{"compound": "Mg3Mo2O8F2", "space_group": "R-3m", "method": "r2SCAN+rVV10", "volume [A^3/atom]": 14.9}
{"compound": "AuSb2", "space_group": "Pa-3", "method": "DFT-r2SCAN", "volume [A^3/atom]": 25.4, "experimental value": "volume 24.60 Å³/atom (diffraction)"}